Simulation summary

| formula | space group | case | method | remark | result | measured |
|---|---|---|---|---|---|---|
| B27 BFe | - | - | r²SCAN | - | K_0 238 GPa | bulk modulus = 248 GPa (powder, X-ray diffraction in a diamond anvil cell to 24 GPa) |
| Al4HfIr8Sc3 | Pm-3m | - | r2SCAN, at 300 K with vibrations | - | phonon-corrected volume V at room temperature from the r2SCAN meta-GGA 15.21 Å³ per atom | - |
| cubic double perovskite Ba2O6WZn | - | - | r2SCAN0 | - | E_f -2.7 eV per atom | - |
| AlTa | Cmcm | - | r²SCAN | - | position of the reflectivity dip 480 nm; reflectivity at the dip 47 % | - |
| BiO8SbSc2 | Cmmm | - | HSE | doubtful: it includes the strain energy of another functional's geometry | E_f -2.2 eV per atom | - |
| AgAlS4Sn | I-4 | - | r²SCAN | - | computed direct gap E_g^dir 2.20 eV | - |
| (10-11)-oriented Ba3O8V2 surface | R-3m | outermost layer half a plane of Ba, subsurface Ba and O, from the bulk band edges | r²SCAN | - | VBM depth below vacuum 4.9 eV | - |
| S2Sr | I4/mcm | - | r2SCAN+rVV10 | - | magnetization M 0.0 μ_B/atom | - |
| Bi6In8Sr | R-3 | - | r2SCAN+rVV10 | - | ρ × λ (worst axis) 40.5 ×10⁻¹⁶ Ω m² | - |
| F25Li2Mg22N7 | Amm2 | - | r2SCAN+rVV10 | - | K_0 112 GPa | - |
| AlInO3 | R3c | -3% biaxial strain in the (10-10) plane | r²SCAN | - | atomic volume 10 Å³ per atom | - |
| Nd2Mo2O7 | I41/a | - | r2SCAN+U | 4f levels left out | computed direct gap E_g^dir 1.20 eV | - |